Simulation summary

| compound | space group | system | theory | result | lab value |
|---|---|---|---|---|---|
| LiSrN | P4<sub>2</sub>/mmc | - | r2SCAN meta-GGA | lattice constant a 3.923 Å; lattice constant c 7.052 Å; density 3.322 g/cm³; mean distance to the nearest neighbour 2.187 Å | a = 3.924, c = 7.085 Å |
| Heusler Pd2TiSn | Fm-3m | - | B3LYP | lattice constant a 6.501 Å | a = 6.335 Å (cubic MnCu2Al-type full Heusler, 300 K, powder XRD) |
| LiLa<sub>2</sub>NbO<sub>6</sub> | P2<sub>1</sub>/c | -0.5% biaxial strain in the (001) plane | r2SCAN meta-GGA | lattice constant a 5.592 Å; lattice constant b 5.748 Å; lattice constant c 9.723 Å; density 6.129 g/cm³; mean distance to the nearest neighbour 2.083 Å; shortest distance from Nb to its first shell of neighbours 1.981 Å | LiLa2NbO6 (P21/c): a = 5.603, b = 5.763 Å (3.5 K, neutron powder diffraction, on the paper's own axes) |
| 1T-silicon ditelluride | - | -1.2% biaxial strain in the (0001) plane | r2SCAN+rVV10 | lattice constant a 3.739 Å; lattice constant c 6.814 Å; density 5.701 g/cm³; mean distance to the nearest neighbour 2.699 Å; shortest distance from Si to its first shell of neighbours 2.699 Å; longest distance from Si to its first shell of neighbours 2.699 Å | unstrained SiTe2 (phase not stated): density = 4.39 g/cm³ |
| Mg3HfTi2Pd6 | Cmmm | - | r2SCAN meta-GGA | lattice constant a 4.488 Å; lattice constant b 13.47 Å; lattice constant c 6.544 Å; density 8.274 g/cm³; mean distance to the nearest neighbour 2.718 Å | - |
| ordered Cd<sub>0.25</sub>Zn<sub>0.75</sub>S | Amm2 | -1.6% biaxial strain in the (001) plane | r2SCAN meta-GGA | lattice constant a 3.822 Å; lattice constant b 7.678 Å; lattice constant c 11.28 Å; density 4.382 g/cm³; mean distance to the nearest neighbour 2.349 Å; shortest distance from Cd to its first shell of neighbours 2.481 Å | - |
| Ba<sub>3</sub>In<sub>4</sub>O<sub>9</sub> | R32 | - | r2SCAN meta-GGA | lattice constant a 5.910 Å; lattice constant c 24.47 Å; density 6.832 g/cm³; mean distance to the nearest neighbour 2.252 Å; mean distance from Ba to its 3 nearest neighbours 2.722 Å | - |
| α-tellurium dioxide | - | - | HSE06 hybrid DFT | lattice constant a 4.885 Å; lattice constant c 7.724 Å | a = 4.81, c = 7.613 Å (paratellurite, tetragonal) |
| TlKIn2O2 | Cm | at 8 GPa | r2SCAN meta-GGA | lattice constant a 11.03 Å; lattice constant b 3.264 Å; lattice constant c 6.287 Å; density 7.511 g/cm³; mean distance to the nearest neighbour 2.323 Å; shortest distance from Tl to its first shell of neighbours 2.676 Å | - |
| V<sub>9</sub>MoW | Cm | - | r2SCAN meta-GGA | lattice constant a 12.49 Å; lattice constant b 4.288 Å; lattice constant c 6.526 Å; density 8.114 g/cm³; mean distance to the nearest neighbour 2.556 Å; β of the conventional cell 120.1 ° | - |
| H<sub>8</sub>TiN<sub>2</sub>F<sub>6</sub> | P-3m1 | - | HSE06+D3 | lattice constant a 5.929 Å; lattice constant c 4.658 Å; density 2.318 g/cm³; mean distance to the nearest neighbour 1.370 Å; shortest distance from F to its first shell of neighbours 1.870 Å | a = 5.92, c = 4.702 Å (diffraction) |
| Pb<sub>2</sub>VO<sub>2</sub>(SeO<sub>3</sub>)<sub>2</sub>Cl | P2<sub>1</sub> | - | BLYP | lattice constant a 8.815 Å; lattice constant b 5.440 Å; lattice constant c 11.356 Å; cell angle β 113.24 degrees | a = 8.333, b = 5.317, c = 10.71 Å (single crystal, 293 K, single-crystal X-ray diffraction, on the paper's own axes) |
| HfTiPt<sub>9</sub>In | I4/mmm | at 8 GPa | r2SCAN meta-GGA | lattice constant a 5.577 Å; lattice constant c 23.64 Å; density 18.95 g/cm³; mean distance to the nearest neighbour 2.739 Å; shortest distance from Ti to its first shell of neighbours 2.703 Å; longest distance from Ti to its first shell of neighbours 2.801 Å | - |
| Pd4Au | Immm | +1.5% biaxial strain in the (010) plane | r2SCAN meta-GGA | lattice constant a 2.849 Å; lattice constant b 3.818 Å; lattice constant c 14.24 Å; density 13.35 g/cm³; mean distance to the nearest neighbour 2.767 Å; shortest distance from Pd to its first shell of neighbours 2.755 Å | - |
| Ba<sub>2</sub>GdInSe<sub>5</sub> | Cmc2<sub>1</sub> | - | RPBE | lattice constant a 4.373 Å; lattice constant b 19.628 Å; lattice constant c 13.700 Å | a = 4.269, b = 18.79, c = 13.269 Å (153 K, diffraction, on the paper's own axes) |
| ilmenite-type nickel titanate | - | Au<sub>Ti</sub>, 1 in 8 | r2SCAN meta-GGA | lattice constant a 5.049 Å; lattice constant c 13.78 Å; mean distance from the doped site to its 6 nearest neighbours 2.117 Å; change in volume per atom 1.183 % | - |
| ordered Ba<sub>0.8</sub>Sr<sub>0.2</sub>Au | P4/mmm | - | r2SCAN meta-GGA | lattice constant a 3.962 Å; lattice constant c 19.68 Å; density 8.716 g/cm³; mean distance to the nearest neighbour 3.403 Å; shortest distance between two atoms 3.308 Å | - |
| calcium tungstate (CaWO<sub>4</sub>) | I4<sub>1</sub>/a | - | r2SCAN meta-GGA | lattice constant a 5.243 Å; lattice constant c 11.352 Å | a = 5.246, c = 11.349 Å (scheelite) |
| Ti<sub>2</sub>MoC<sub>3</sub> | Pnma | Ta<sub>Ti</sub> (site 1 of 2), 1 in 16 | r2SCAN meta-GGA | lattice constant a 6.136 Å; lattice constant b 4.345 Å; lattice constant c 9.188 Å; mean distance from the doped site to its 6 nearest neighbours 2.179 Å; change in volume per atom 0.576 % | - |
| In3Al2P5 | Cm | - | r2SCAN meta-GGA | lattice constant a 13.44 Å; lattice constant b 4.047 Å; lattice constant c 9.921 Å | - |
| Ba<sub>2</sub>SmInTe<sub>5</sub> | Cmc2<sub>1</sub> | - | vdW-DF3-opt2 | lattice constant a 4.565 Å; lattice constant b 20.200 Å; lattice constant c 14.072 Å | a = 4.535, b = 20.151, c = 14.086 Å (153 K, diffraction, on the paper's own axes) |
| VSe<sub>2</sub>H | - | 2D form, two layers, turned 180°, Se over Se | HSE06+D3 | lattice constant a 3.206 Å; height between the outermost atoms 10.46 Å; spacing of the two layers' centres 7.129 Å | - |
| Cd<sub>5</sub>HgS<sub>2</sub>Se<sub>4</sub> | P3 | Sb<sub>S</sub> (next to 3 Cd and 1 Hg), 8.33% Sb | r2SCAN meta-GGA | lattice constant a 7.431 Å; lattice constant c 7.029 Å; mean distance from the doped site to its 4 nearest neighbours 2.734 Å; change in volume per atom 0.888 % | - |
| Ru2VSi | Fm-3m | - | rVV10 | lattice constant a 5.970 Å | - |